{"compound": "LuN (lutetium mononitride)", "space_group": "Fm-3m", "method": "GGA-PBEsol", "bulk modulus [GPa]": 185}
{"compound": "GaInBP3", "space_group": "P3m1", "method": "PET-OMAD-S (machine-learned potential)", "bulk modulus [GPa]": 85}
{"compound": "NiRhAl2", "space_group": "P4/mmm", "method": "GGA-PBE", "bulk modulus [GPa]": 175}
{"compound": "Cu3Au-type Cu3Pd", "method": "GGA-PBEsol", "bulk modulus [GPa]": 177}
{"compound": "Nb3W", "space_group": "Fm-3m", "method": "GGA-PBE", "bulk modulus [GPa]": 200}
{"compound": "PdPtCuZn", "space_group": "F-43m", "method": "r²SCAN", "bulk modulus [GPa]": 189}
{"compound": "TiPtSi", "space_group": "F-43m", "method": "GGA-PBEsol", "bulk modulus [GPa]": 181}
{"compound": "CaAlSiN3", "space_group": "P21", "method": "r²SCAN", "bulk modulus [GPa]": 182}
{"compound": "ordered In0.5Al0.5N", "space_group": "R3m", "system": "-0.5% biaxial strain in the (0001) plane", "method": "GGA-PBEsol", "bulk modulus [GPa]": 167}
{"compound": "Cs2TaNbTe6", "space_group": "Fm-3m", "method": "r²SCAN", "bulk modulus [GPa]": 48}
{"compound": "CsCl-type TiRu", "system": "at 9 GPa", "method": "PET-OMAD-S (machine-learned potential)", "bulk modulus [GPa]": 245}
{"compound": "LuTiRu2", "space_group": "Fm-3m", "method": "PET-OMAD-S (machine-learned potential)", "bulk modulus [GPa]": 168}
{"compound": "GdRh", "space_group": "Pm-3m", "method": "r²SCAN", "bulk modulus [GPa]": 109}
{"compound": "AlCrO3", "space_group": "R3c", "method": "GGA-PBE", "bulk modulus [GPa]": 220}
{"compound": "rocksalt scandium mononitride", "space_group": "Fm-3m", "method": "GGA-PBEsol", "bulk modulus [GPa]": 214, "observed": "bulk modulus 221 GPa (powder, synchrotron XRD in a diamond anvil cell to 53.9 GPa)"}
{"compound": "YLiGe", "space_group": "P63mc", "method": "GGA-PBEsol", "bulk modulus [GPa]": 67}
{"compound": "RhPtGe", "space_group": "Pnma", "method": "r²SCAN", "bulk modulus [GPa]": 205}
{"compound": "calcite-type zinc(II) carbonate", "system": "at 5 GPa", "method": "GGA-PBEsol", "bulk modulus [GPa]": 156, "observed": "ZnCO3 (R-3c) at ambient pressure: bulk modulus 124 GPa (compression equation of state)"}
{"compound": "HfNb2CN2", "space_group": "P-3m1", "method": "r²SCAN", "bulk modulus [GPa]": 278}
{"compound": "Co7Ga6Ge2", "space_group": "R-3m", "method": "r²SCAN", "bulk modulus [GPa]": 175}
{"compound": "Rh2CuAl", "space_group": "Pmm2", "method": "GGA-PBEsol", "bulk modulus [GPa]": 214}
{"compound": "AcNi2Al5", "space_group": "Immm", "method": "r²SCAN", "bulk modulus [GPa]": 96}
{"compound": "wurtzite CdSe", "space_group": "P63mc", "method": "Stillinger-Weber (force field)", "bulk modulus [GPa]": 54, "observed": "bulk modulus 53 GPa"}
{"compound": "LaNiGa", "space_group": "Pnma", "method": "r²SCAN", "bulk modulus [GPa]": 75}